{"formula": "Na2U(PO4)2", "sg": "P-3, no. 147", "xc": "r²SCAN+U", "B0 [GPa]": 51}
{"formula": "SrCaGa2Si2", "sg": "P63/mmc", "xc": "r2SCAN", "B0 [GPa]": 57}
{"formula": "V6CoPt", "sg": "Pm-3, no. 200", "xc": "r2SCAN", "B0 [GPa]": 223}
{"formula": "rock-salt silver bromide", "xc": "rev-vdW-DF2", "B0 [GPa]": 46, "expt.": "bulk modulus = 40.5 GPa (300 K)"}
{"formula": "C14H15NOS", "sg": "Pc, no. 7", "xc": "r²SCAN+rVV10", "B0 [GPa]": 13}
{"formula": "Nb3MoO8", "sg": "Cm", "xc": "r²SCAN+U", "B0 [GPa]": 166}
{"formula": "Mo8BS16Br3", "sg": "R3, no. 146", "xc": "r²SCAN+rVV10", "B0 [GPa]": 43}
{"formula": "KBiGeS4", "sg": "P21/c", "xc": "r²SCAN+rVV10", "B0 [GPa]": 22}
{"formula": "Ca2RuSnN", "sg": "P4/mmm, no. 123", "xc": "r2SCAN", "B0 [GPa]": 77}
{"formula": "TiNb2B4", "sg": "Immm, no. 71", "xc": "PBEsol", "B0 [GPa]": 275}
{"formula": "Na2ZnCoF6", "sg": "P21/c", "xc": "r²SCAN+U", "B0 [GPa]": 78}
{"formula": "VIrZn2", "sg": "F-43m", "xc": "r2SCAN", "B0 [GPa]": 200}
{"formula": "C24H24O2S6", "sg": "P-1, no. 2", "xc": "r²SCAN+rVV10", "B0 [GPa]": 12}
{"formula": "ScRuAl5", "sg": "P4/mmm", "xc": "HSE06", "B0 [GPa]": 108}
{"formula": "Ag4Sb", "sg": "C2/m", "xc": "PET-MAD-S 1.6 (machine-learned potential)", "B0 [GPa]": 85}
{"formula": "AgBi2RuO6", "sg": "R3, no. 146", "xc": "r2SCAN", "B0 [GPa]": 85}
{"formula": "Ni5AlP", "sg": "P4/mmm, no. 123", "xc": "r2SCAN", "B0 [GPa]": 206}
{"formula": "TiSi3C4", "sg": "Amm2", "xc": "PBEsol", "B0 [GPa]": 203}
{"formula": "Sc2Ti2Sb2N", "sg": "I4/mmm, no. 139", "xc": "r2SCAN", "B0 [GPa]": 102}
{"formula": "InGa2Te3", "sg": "C2/m", "xc": "r²SCAN+rVV10", "B0 [GPa]": 22}
{"formula": "strontium hexagallate", "sg": "P63mc, no. 186", "xc": "r2SCAN", "B0 [GPa]": 189}
{"formula": "BaMnF5", "sg": "P212121", "xc": "r²SCAN+U", "B0 [GPa]": 47}
{"formula": "SrLa2InO", "sg": "P4/mmm, no. 123", "xc": "r²SCAN+rVV10", "B0 [GPa]": 63}
{"formula": "CoGa2", "sg": "Fddd, no. 70", "xc": "r2SCAN", "B0 [GPa]": 112}